Calculated properties

RhZnGe [I4/mmm, no. 139] by r²SCAN => ΔHf -0.34 eV/atom
EuPd2Sn2 [P4/nmm, no. 129] by r²SCAN => ΔHf -0.76 eV/atom
luberoite (Pt5Se4) by HSE06 (remark: doubtful: it includes the strain energy of another functional's geometry) => ΔHf -0.44 eV/atom; vs experimental value: formation enthalpy = -63.4 kcal/mol (298 K)
Cs2NaPuCl6 [I4/m, no. 87] by r2SCAN+rVV10 => ΔHf -2.42 eV/atom; vs experimental value: Cs2NaPuCl6 (ideal cryolite (elpasolite), cubic, Fm-3m): formation enthalpy = -2292 kJ/mol, or -2.376 eV/atom (single crystal, 298 K, solution calorimetry with thermochemical cycle)
Ga4Al3Sb2As5 [Imm2] by r²SCAN => ΔHf -0.43 eV/atom
Rb2TcI4Br2 [I4/mmm, no. 139] by r2SCAN+rVV10 => ΔHf -1.05 eV/atom
ordered Sn0.8Ge0.2Te [R-3m, no. 166] by PET-OMat-S (machine-learned potential) => ΔHf -0.25 eV/atom
KMnP3O9 [R3, no. 146] by r2SCAN+U => ΔHf -2.48 eV/atom